First-principles data

Sn$_{0.378}$Pb$_{0.622}$Se (space group Fm-3m, #225), configurationally random alloy
functional: r2SCAN+rVV10
ΔE$_{mix}$: 4.1 meV/atom
interaction parameter Ω: 0.035 eV per shared site
density ρ: 7.43 g/cc
departure of the cell volume from Vegard's law (positive if larger): 0.5 %

Ca$_{5}$Pt$_{2}$Au (space group I4/mcm, #140)
functional: DFT-r2SCAN
real part of the dielectric constant at a wavelength of 633 nm: -6.7
ε″(633 nm): 14

FePt (space group C2/m)
functional: DFT-r2SCAN
Fe-site V$_{zz}$: 1.73 ×10²¹ V/m²

K6Pb2O5 (space group P-1), (203) surface, ending in PbO over K12Pb2O8, from the bulk band edges
functional: DFT-HSE06
surface IP: 3.62 eV

MnP-type PdSi
functional: SCAN+rVV10
volume: 14.5 Å³ per atom
experiment: volume 14.51 Å³/atom (diffraction)

Ba3AlSb2O9 (space group P-3m1)
functional: DFT-r2SCAN
λ at the reflectance dip: 480 nm
reflectance at the dip: 8 %

C$_{10}$H$_{10}$Cl$_{2}$HgN$_{6}$O$_{2}$ (space group P-1, #2), at 1.5 GPa
functional: rVV10
volume: 10.2 Å³ per atom
experiment: C10H10Cl2HgN6O2 (P-1) at ambient pressure: volume 11.54 Å³/atom (298 K, diffraction)

Sc2AlF9 (space group P-3m1), holes
functional: r2SCAN+SOC
maximum PF/τ at 300 K: 34 ×10¹⁰ W/(m K² s)
maximum PF/τ at 600 K: 44 ×10¹⁰ W/(m K² s)
maximum PF/τ at 900 K: 48 ×10¹⁰ W/(m K² s)

Ti$_{3}$VO$_{8}$ (space group Pm, #6)
functional: DFT-HSE06
computed bandgap energy: 2.65 eV

ordered Hg$_{0.25}$Cd$_{0.75}$S (space group P-43m, #215), p-type conduction
functional: HSE06+SOC
maximum PF/τ at 300 K: 15 ×10¹⁰ W/(m K² s)
maximum PF/τ at 600 K: 43 ×10¹⁰ W/(m K² s)
maximum PF/τ at 900 K: 77 ×10¹⁰ W/(m K² s)

Y$_{3}$Rh$_{2}$AgIn$_{3}$ (10-10) surface (space group P-62m, #189), terminated by In over Rh
functional: DFT-r2SCAN
E$_{vac}$ − E$_{F}$: 4.03 eV

AgInTeSe (space group Cc, #9), N incorporated on the Se sublattice (N$_\text{Se}$)
functional: DFT-HSE06
(0/-) thermodynamic transition level above the valence band edge: 0.04 eV
(0/-) thermodynamic transition level below the conduction band edge: 0.88 eV

Ni$_{9}$Ga$_{2}$Sn (space group P4/mmm, #123)
functional: DFT-r2SCAN
5s orbital population per Sn atom (occupied states): 1.5
E$_{F}$-referenced center of mass of the occupied Sn 5s partial DOS: -8.58 eV
5p orbital population per Sn atom (occupied states): 2.9
E$_{F}$-referenced center of mass of the occupied Sn 5p partial DOS: -4.65 eV

Ba2ScGaS5 (space group Cmc21)
functional: r2SCAN+rVV10
bulk modulus B$_{0}$: 50 GPa

PtSn$_{2}$ (110) [Fm-3m]/ScPdSb (110) [F-43m] interface
functional: r2SCAN+rVV10
remark: this method failed a lab check: work of separation
ideal work of separation (W$_{sep}$): 2.04 J m-2

YAuZn (space group P-62m, #189)
functional: DFT-r2SCAN
interband part of Im ε(ω) at a photon energy of 3 eV: 8.5
interband part of Im ε(ω) at a photon energy of 5 eV: 6.9

WAg (001) surface (space group Cmme, #67), slab thickness = 9.3 Å
functional: DFT-r2SCAN
surface formation energy: 1.12 J m-2

HfTa$_{3}$N$_{6}$ (space group P2$_{1}$/m, #11)
functional: DFT-r2SCAN
λ at the reflectance dip: 710 nm
reflectance at the dip: 25 %

CaZn$_{2}$ (space group P6/mmm, #191)
functional: DFT-r2SCAN
interband part of Im ε(ω) at a photon energy of 0.5 eV: 17
interband part of Im ε(ω) at a photon energy of 0.75 eV: 18
interband part of Im ε(ω) at a photon energy of 1 eV: 21
interband part of Im ε(ω) at a photon energy of 1.25 eV: 24
interband part of Im ε(ω) at a photon energy of 1.5 eV: 19
interband part of Im ε(ω) at a photon energy of 2 eV: 5.7

Y$_{8}$Sb$_{3}$Te$_{4}$S (space group R-3m, #166)
functional: r2SCAN+rVV10
average QTAIM atomic volume of Y: 16.9 Å^3
average QTAIM atomic volume of Sb: 40.6 Å^3
average QTAIM atomic volume of Te: 41.2 Å^3
average QTAIM atomic volume of S: 30.1 Å^3

LaGaO$_{2}$S (space group P4mm, #99)
functional: DFT-r2SCAN
ab-plane hole mass: 1.1 mₑ
hole effective mass along the c axis: 31 mₑ

hafnon (HfSiO$_{4}$), P–Si complex (P$_\text{Si}$–Si$_\text{Hf}$)
functional: PBE0
complex binding energy (P$_\text{Si}^{+}$ + Si$_\text{Hf}^{0}$ → (P$_\text{Si}$–Si$_\text{Hf}$)$^{+}$, isolated defects minus complex): 0.64 eV
complex binding energy (P$_\text{Si}^{+}$ + Si$_\text{Hf}^{-}$ → (P$_\text{Si}$–Si$_\text{Hf}$)$^{0}$, isolated defects minus complex): 0.82 eV

Ti$_{2}$InN MAX phase, ε_[1-100] = -0.8%, uniaxial
functional: PET-OMAD-S (machine-learned potential)
volume: 14.0 Å³ per atom

CaPt2GeSi (space group P4/nmm)
functional: DFT-r2SCAN
N(E$_{F}$) including spin-orbit coupling: 0.45 per eV per atom

Ra$_{3}$V$_{2}$Se$_{8}$ (space group R-3m, #166)
functional: r2SCAN+rVV10
computed bandgap energy: 1.09 eV

AlSnS2 (space group C2/c)
functional: r2SCAN+rVV10
hull distance: 104 meV/atom
atomization energy per atom: 4.16 eV atom⁻¹
density ρ: 3.57 g/cc
energy of formation including the spin-orbit interaction: -0.814 eV atom⁻¹

non-crystalline Ta$_{2}$O$_{5}$-HfO$_{2}$-SiO$_{2}$ (39.9 mol% Ta$_{2}$O$_{5}$ and 9.8 mol% SiO$_{2}$, balance HfO$_{2}$)
functional: r2SCAN+rVV10
remark: a learned potential made the glass
harmonic c$_{V}$ at 100 K: 0.127 kJ/(kg K)
harmonic c$_{V}$ at 150 K: 0.186 kJ/(kg K)
harmonic c$_{V}$ at 200 K: 0.232 kJ/(kg K)
harmonic c$_{V}$ at 250 K: 0.266 kJ/(kg K)
harmonic c$_{V}$ at 300 K: 0.293 kJ/(kg K)
harmonic c$_{V}$ at 400 K: 0.328 kJ/(kg K)

3R-InSe, at 4.5 GPa
functional: PET-OMat-S+D3(BJ) (machine-learned potential)
minimum optical phonon frequency ω$_{min}$ at the Γ point (imaginary modes negative): 38.90 cm^-1

SrBi$_{2}$O(BO$_{3}$)$_{2}$ (space group P6$_{3}$/m, #176)
functional: G0W0 with spin-orbit coupling
computed bandgap energy: 3.97 eV

La$_{2}$O$_{3}$ (01-11) [P-3m1]/AlGaN$_{2}$ (100) [Pmc2$_{1}$] [wurtzite (11-20)] interface
functional: r2SCAN+rVV10
ideal work of separation (W$_{sep}$): 2.16 J m-2
shortest distance across the interface: 1.82 Å
dipole-induced potential shift at the interface: -1.78 eV

NiPd$_{2}$Sn$_{4}$ (space group C2/m, #12)
functional: DFT-r2SCAN
interband part of Im ε(ω) at a photon energy of 0.5 eV: 68
interband part of Im ε(ω) at a photon energy of 0.75 eV: 59
interband part of Im ε(ω) at a photon energy of 1 eV: 40
interband part of Im ε(ω) at a photon energy of 1.25 eV: 32
interband part of Im ε(ω) at a photon energy of 1.5 eV: 25
interband part of Im ε(ω) at a photon energy of 2 eV: 24

HfNb (space group P21/m)
functional: HSEsol
density of states N(E) averaged over approximately E$_{F}$ ± 0.2 eV: 1.060 states/eV per atom
⟨v$_{F}$⟩: 3.303 10⁵ m/s